Values from experiment

composition	cell volume V (measured) [Å³]
Al12Re (cubic, Im-3, 26 atoms per cell)	427
Ba5Ta4O15 (P-3m1, Z = 1, 298 K, powder X-ray diffraction)	343
TmAsO4 (zircon, I41/amd, Z = 4)	306
MoF6 (Im-3m, 14 atoms per cell, 266 K, neutron diffraction)	241
Eu2Zn2P3 (C2/m, Z = 4, 200 K, diffraction)	599
Nd2Mn3Cu9P7 (P-6, Z = 1, 173 K, X-ray diffraction)	309
LiH (rock-salt, Fm-3m, 8 atoms per cell, single crystal, 299 K, deuteride, 7LiD isotopic composition, x-ray diffraction)	67
SnS2 (P63mc, 6 atoms per cell)	136
CdI2 (P3m1, 24 atoms per cell, diffraction)	851
Pr2Ni2Cd (P4/mbm, Z = 2, single crystal, single-crystal X-ray diffraction)	216
(NH4)2NaAlF6 (cubic elpasolite, Fm-3m, Z = 4)	580
YNi2Al3 (HoNi2.6Ga2.4 type, P6/mmm, 18 atoms per cell)	287